Zn3SrO4 (Pm-3m) was studied in vdW-DF-C09, where its lowest optical phonon at the zone centre (negative if imaginary) equals -200.8 cm⁻¹.
Within r²SCAN+rVV10, RhY4TeSe2 (P2/m) is found to have a volume of 25 Å³ per atom.
Nb2SrO6(20-1) surface (C2/m) (terminated by O over Nb, from the bulk band edges) was studied in HSE06, where its surface electron affinity equals 5.2 eV.
MgY2Te4 (C2/m) was studied in r²SCAN+rVV10 shifted to the HSE06 gap, where its refractive index at long wavelengths equals 2.83, its electronic permittivity equals 8.02, its refractive index at 589 nm equals 3.32, its birefringence at long wavelengths equals 0.104, its birefringence at 589 nm equals 0.239 and its onset of direct absorption at 1 per μm equals 2.50 eV.
Pt2PdFe (R3m) was studied in HSE06, where its calculated band gap equals 0.0 eV.
Within r²SCAN+rVV10, amorphous indium tungsten germanium silicon oxide (In0.65W0.18Ge0.11Si0.06O1.855) (remark: a learned potential made the glass) is found to have a mean Born charge (Ge) of 3.55 e, a mean Born charge (In) of 3.38 e, a mean Born charge (O) of -2.01 e, a mean Born charge (Si) of 3.32 e and a mean Born charge (W) of 5.21 e.
Li2Mg2SbAs (P4mm) was studied in PBEsol+D3, where its volume equals 21 Å³ per atom.
MgCa2N2 (C2/m) ((001) plane strained biaxially by -0.5%) was studied in LDA, where its volume equals 17 Å³ per atom.
Within r2SCAN, Al4Pd4Sc3 (Immm) is found to have a resistivity times mean free path along worst axis of 20.6 ×10⁻¹⁶ Ω m².
Within derived from G₀W₀@HSE06, GaIn3P4 (P-43m) is found to have a widening of HSE06's gap by G0W0 of 0.18 eV.
SrMgRhZn2 (P4/mmm) was studied in r2SCAN (remark: metallic, and in good metals electrons carry most of the heat), where its bulk over shear modulus equals 3.50, its longitudinal sound speed equals 4.14 km/s, its transverse sound speed equals 1.88 km/s, its mean sound speed equals 2.12 km/s, its Debye temperature equals 222 K and its minimum lattice thermal conductivity equals 0.54 W/(m K).
Within r2SCAN, cubic BiAuCa is found to have a volume of 27 Å³ per atom. In the lab, it shows a volume of 26.80 Å³/atom (diffraction).
NiNbSrAs2 (I-4m2) was studied in r2SCAN, where its magnetisation equals 0.055 T and its spin polarisation at Fermi level equals 14 %.
Within HSE06+SOC, Ga2GeTe (I-42d) is found to have a undoped conductivity over relaxation time (a, 600 K) of 0.00016 ×10¹⁸ per Ω m s, a undoped conductivity over relaxation time (a, 900 K) of 0.011 ×10¹⁸ per Ω m s, a undoped conductivity over relaxation time (c, 600 K) of 0.00015 ×10¹⁸ per Ω m s and a undoped conductivity over relaxation time (c, 900 K) of 0.0099 ×10¹⁸ per Ω m s.
In6MgCa (P4/mmm) was studied in r2SCAN, where its permittivity at 633 nm (ε1) equals -31 and its permittivity at 633 nm (ε2) equals 15.
Within HSE06, orthorhombic InGdO3 (remark: doubtful: it includes the strain energy of another functional's geometry) is found to have a formation energy of -2.6 eV per atom.
Within derived from r²SCAN and from the RPA on formation and cohesion (on r²SCAN's orbitals), Y2Ir2Si (Immm) is found to have a disagreement between the RPA's formation energy and the functional's of 0.05 eV per atom.
Within r2SCAN, SiB20P20 (I4_1md) is found to have a bulk modulus of 167 GPa.
PdAgO2 (C2/m) was studied in r2SCAN, where its elastic constant (C44) equals 36.8 GPa, its elastic constant (C55) equals 26.8 GPa, its elastic constant (C66) equals 22.4 GPa, its elastic constant (C15) equals 14.4 GPa, its elastic constant (C25) equals 0.9 GPa and its elastic constant (C35) equals -28.6 GPa.
CuInTiS3 (P21/m) was studied in r2SCAN, where its energy above hull equals 89 meV/atom, its cohesive energy equals 4.25 eV/atom and its density equals 4.42 g/cm³.
Mg2ScTa3N6 (C2/m) was studied in r2SCAN, where its permittivity at 633 nm (ε1) equals -3.3 and its permittivity at 633 nm (ε2) equals 3.3.
Within PBEsol, CaLa2YRu (P4/mmm) is found to have an elastic constant C33 of 78.54 GPa, an elastic constant C44 of 16.83 GPa, a Drude plasma energy (mean over directions) of 3.281 eV, a Drude plasma energy (in the basal plane) of 3.299 eV, a Drude plasma energy (along c) of 3.244 eV and a resistivity times mean free path, ρλ (mean over directions) of 17.77 10⁻¹⁶ Ω m².
brownmillerite (AlFeCa2O5) (at a temperature of 300 K) was studied in r²SCAN+U, where its frequency below which heat is carried (50%) equals 82 cm-1 and its frequency below which heat is carried (90%) equals 467 cm-1.
Within r2SCAN, Al3Cu2NiHf2Y (Amm2) is found to have a states at the Fermi level per eV per atom of its element (Y 4d) of 0.83, a states at the Fermi level per eV per atom of its element (Hf 5d) of 1.05, a states at the Fermi level per eV per atom of its element (Ni 3d) of 0.28, a states at the Fermi level per eV per atom of its element (Cu 3d) of 0.15 and a states at the Fermi level per eV per atom of its element (Al 3p) of 0.34.
Within r2SCAN, Ag3PdBa4 (Pmm2) is found to have a width of hyperbolic range of 0.00 eV and a mean interband ε2 from 800 to 2500 nm of 18.
SnZrF6(100) surface (P2/c) was studied in r²SCAN+rVV10, where its surface energy equals 0.3 J/m².
Within r2SCAN, Al3TiSc12 (P4/mmm) is found to have a bulk modulus of 64 GPa.
Within r2SCAN, PaNaOSe2 (Cmcm) is found to have a hole mass (along c) of 0.42 m_e, a hole mass (along a) of 2.4 m_e and a hole mass (along b) of 5.0 m_e.
AuAg3La2 (Pmm2) was studied in r2SCAN, where its electrons per atom (filled shells, Au 5d) equals 9.6 and its band centre from the Fermi level (filled shells, Au 5d) equals -4.75 eV.
Within r2SCAN, CaSr (Pmmn) is found to have a field gradient's asymmetry (Sr) of 0.50 and a field gradient's asymmetry (Ca) of 0.89.
Within r2SCAN, Ni7Pd2Fe2Mn (Pmm2) ((001) plane strained biaxially by +3%) is found to have a calculated band gap of 0.0 eV.
Ce2S2Te (I4/mmm) was studied in PBEsol, where its density equals 5.921 g/cm³, its mean distance to the nearest neighbour equals 2.890 Å, its lattice constant a equals 4.421 Å, its lattice constant c equals 13.54 Å and its mean distance from the Ce site to its 4 nearest neighbours equals 2.708 Å.